Calculated properties

V<sub>2</sub>O<sub>3</sub>F<sub>3</sub> (P1); r²SCAN+U; occupation n_3d per V atom 2.8; centroid of the occupied V 3d PDOS (E<sub>VBM</sub> = 0) -4.06 eV; occupation n_2p per O atom 4.6; centroid of the occupied O 2p PDOS (E<sub>VBM</sub> = 0) -3.44 eV; occupation n_2p per F atom 5.6; centroid of the occupied F 2p PDOS (E<sub>VBM</sub> = 0) -4.58 eV
BaSc2Si3O10 (P21/m), holes; HSE06 + spin-orbit coupling (remark: The holes are so heavy that they may hop rather than move in bands, which the calculation assumes); Seebeck coefficient (1e+18 cm⁻³ doping, 600 K) 776 uV/K; Seebeck coefficient (1e+19 cm⁻³ doping, 600 K) 578 uV/K; Seebeck coefficient (1e+20 cm⁻³ doping, 600 K) 380 uV/K; Seebeck coefficient (1e+21 cm⁻³ doping, 600 K) 185 uV/K
C<sub>6</sub>H<sub>6</sub>N<sub>2</sub>O<sub>2</sub>S (P-1); r²SCAN+rVV10 (remark: doubtful); reciprocal of the direction-averaged inverse hole effective mass 5.896 m_0
Tl<sub>4</sub>La<sub>3</sub>PuS<sub>8</sub> (R-3m); r²SCAN+rVV10; mean Bader charge on thallium atoms 0.59 e; mean Bader charge on lanthanum atoms 1.90 e; mean Bader charge on plutonium atoms 1.83 e; mean Bader charge on sulfur atoms -1.24 e
BaSr<sub>3</sub>Ti<sub>4</sub>O<sub>12</sub> (I4mm), valence-band holes; r²SCAN + spin-orbit coupling; Seebeck coefficient (1e+18 cm⁻³ doping, 900 K) 815 uV/K; Seebeck coefficient (1e+19 cm⁻³ doping, 900 K) 617 uV/K; Seebeck coefficient (1e+20 cm⁻³ doping, 900 K) 420 uV/K; Seebeck coefficient (1e+21 cm⁻³ doping, 900 K) 230 uV/K
NiRu<sub>2</sub>Al<sub>3</sub> (Cmmm); DFT (r2SCAN); shear modulus μ 127 GPa; elastic modulus 317 GPa; Poisson coefficient 0.24; ρ<sub>calc</sub> 7.40 g/cm3; bulk modulus (K) 205 GPa; universal elastic anisotropy index 0.02
Fr2PuO2Br4 (P21/c); r²SCAN+U; absolute local spin moment on Pu including SOC 1.51 μB; spin contribution to the total magnetic moment with SOC 1.86 μB per formula unit
YCu<sub>2</sub>O<sub>4</sub> (I4<sub>1</sub>/a); PBEsol+DMFT; maximum dynamically screened moment of a d shell in the paramagnetic state 0.324 μB; largest instantaneous d-shell moment m<sub>inst</sub> 0.863 μB; effective mass enhancement 2.095
orthorhombic SiS<sub>2</sub> (Ibam); optPBE-vdW; min. optical phonon freq. at Γ (imag. as negative) 78.47 cm⁻¹
LaOF (Pnma); DFT (r2SCAN); formation energy per atom -4.14 eV atom⁻¹; vs experiment: LaOF (R-3m): formation enthalpy -1211 kJ/mol (powder, 298 K, oxide melt drop solution calorimetry)
GaSCl (Pmn21), at 600 K; r²SCAN+rVV10; lattice thermal conductivity κ<sub>L</sub> 1.4 W m-1 K-1; monoisotopic lattice thermal conductivity 1.4 W m-1 K-1; phonon thermal conductivity κ<sub>ph</sub> in grains of size 100 nm 1.3 W m-1 K-1; phonon thermal diffusivity 0.83 mm²/s; C<sub>V</sub>/V 1.72 MJ/(m³ K); heat-capacity-weighted anharmonic phonon linewidth as a percentage of frequency 4.3
Y<sub>3</sub>GaS<sub>6</sub> (Cmc2<sub>1</sub>); DFT (r2SCAN); elastic constant C<sub>11</sub> 140 GPa; elastic constant C<sub>12</sub> 37.4 GPa; elastic constant C<sub>13</sub> 43.6 GPa; elastic constant C<sub>22</sub> 115 GPa; elastic constant C<sub>23</sub> 35.4 GPa; elastic constant C<sub>33</sub> 141 GPa
C<sub>7</sub>H<sub>9</sub>AuCl<sub>2</sub>N (C2/m); r²SCAN+rVV10; NN H–C separation 1.08 Å; NN N–C separation 1.35 Å; NN N–Au separation 2.06 Å; NN Au–Cl separation 2.30 Å
thenardite-type Ag<sub>2</sub>SO<sub>4</sub>; DFT (r2SCAN); elastic constant C<sub>11</sub> 79.2 GPa; elastic constant C<sub>12</sub> 55.4 GPa; elastic constant C<sub>13</sub> 64.7 GPa; elastic constant C<sub>22</sub> 70.5 GPa; elastic constant C<sub>23</sub> 69.3 GPa; elastic constant C<sub>33</sub> 128 GPa
BiGaS<sub>3</sub> (P2<sub>1</sub>/m); strained cells' levels (r²SCAN, without spin-orbit coupling); conduction-band deformation potential 2.8 eV
BaRuIrO6 (P312), at 300 K; DFT (r2SCAN); 100 × F<sub>cubic</sub>/F<sub>harmonic</sub> at classical thermal displacements 16; percent of heat-carrying phonon scattering due to four-phonon processes 8; coherences' conductivity κ<sub>C</sub> as a percentage of total lattice thermal conductivity 4
BaSe<sub>3</sub> (P-42<sub>1</sub>m); r²SCAN and r²SCAN+rVV10; electronic contribution to the dielectric constant 7.26; ionic permittivity 6.04; index of refraction (n) 2.70; linear birefringence 0.054; normal-incidence reflectance below the band gap 0.210; optical polarizability 18.2 Å³ per formula unit
MgInF5 (C2/c); DFT (r2SCAN); valence band edge slope dE_v/dT at 300 K with fixed lattice parameters 1.30 meV/K; ZPR_v at fixed lattice constants 570 meV; VBM renormalization at 300 K without thermal expansion 800 meV
monoclinic NaSbS<sub>2</sub> (C2/c), Sb<sub>Na</sub>, in the growth that favours it most; r²SCAN with HSE06 band edges (remark: further charges may be stable); defect formation energy with E<sub>F</sub> halfway between the VBM and CBM 0.95 eV
Ti<sub>2</sub>Pd<sub>4</sub>In<sub>3</sub> (C2/m); DFT (r2SCAN); ratio of bulk to shear moduli (K/G) 4.39; longitudinal sound velocity v<sub>L</sub> 4.16 km s⁻¹; shear wave velocity 1.74 km s⁻¹; Debye velocity 1.97 km s⁻¹; Θ<sub>D</sub> 226 K; glass limit of κ<sub>lat</sub> 0.64 W m-1 K-1
GaVO<sub>3</sub> (Cmcm); r²SCAN+U and HSE06; ν of the strongest IR band 411 cm⁻¹; integrated molar absorption coefficient of the strongest IR band 959 km/mol; total infrared absorption intensity 3547 km/mol; frequency of the highest polar LO mode 774 cm⁻¹
Ca<sub>2</sub>Ni<sub>3</sub>O<sub>8</sub> (C2/m), at 600 K; r²SCAN+U; phonon thermal conductivity along the a axis 6.9 W m-1 K-1; κ<sub>lat</sub> (b axis) 9.8 W m-1 K-1; lattice part of the thermal conductivity along c 11 W m-1 K-1
La3Ir2In3 (P-62m); DFT (r2SCAN); ρλ along the worst axis 26.6 ×10⁻¹⁶ Ω m²
Cd<sub>3</sub>BeS<sub>4</sub> (I-42m); hybrid DFT (HSE06); highest principal lattice thermal conductivity at 300 K from the Peierls–Boltzmann equation with the HSE06 hybrid functional 7.64 W m-1 K-1
NaPbPt<sub>6</sub>O<sub>8</sub> (Pm-3); phonons alone in r²SCAN, at 300 K; electronic mean free path ℓ at T = 300 K calculated with r²SCAN 18.6 nm
EuCuGa<sub>3</sub> (I4mm); DFT (r2SCAN); plasma frequency 4.47 eV; rms Fermi velocity ⟨v_F²⟩^(1/2) 5.40 ×10⁵ m/s; resistivity–mean free path product (ρλ) 14.1 ×10⁻¹⁶ Ω m²; lowest plasma frequency ω<sub>p</sub> 4.45 eV; maximum plasma energy ħω_p 4.50 eV; ρλ along the most favorable axis 13.7 ×10⁻¹⁶ Ω m²
Y<sub>4</sub>Ni<sub>2</sub>SnGe<sub>4</sub> (C2/m); DFT (r2SCAN); Y 4d partial density of states at the Fermi level per eV per Y atom 0.45; Ni 3d partial density of states at the Fermi level per eV per Ni atom 0.51; Sn 5s partial density of states at the Fermi level per eV per Sn atom 0.20; Sn 5p partial density of states at the Fermi level per eV per Sn atom 0.17; Ge 4s partial density of states at the Fermi level per eV per Ge atom 0.025; Ge 4p partial density of states at the Fermi level per eV per Ge atom 0.26
MgCdTe2 (P3m1), at 300 K; r²SCAN+rVV10; phonon frequency at 50% of cumulative κ<sub>lat</sub> (grain size 100 nm) 42 cm⁻¹; phonon frequency at 90% of cumulative κ<sub>lat</sub> (grain size 100 nm) 78 cm⁻¹
CdZnS<sub>2</sub> (Pmm2); DD-r²SCANH; calculated widest DOS gap near the Fermi level E<sub>F</sub> 2.856 eV; calculated gap between the highest occupied and lowest unoccupied levels 2.856 eV
CdIn<sub>2</sub>SiAs<sub>3</sub>P (Cm); PET-OMAD-S (machine-learned potential); transverse acoustic velocity v<sub>T</sub> in polycrystalline form 2.373 km s⁻¹; θ<sub>D</sub> from the mean sound velocity 269.1 K
BiNiSe (Pmn2<sub>1</sub>); DFT (r2SCAN); mean atoms-in-molecules (AIM) basin volume for Bi 25.4 Å3; mean atoms-in-molecules (AIM) basin volume for Ni 13.0 Å3; mean atoms-in-molecules (AIM) basin volume for Se 24.0 Å3
SrNb<sub>3</sub>S<sub>6</sub> (P6<sub>3</sub>/mcm); DFT (r2SCAN); hyperbolic window width 0.36 eV; average interband ε₂ between 800 and 2500 nm 0.02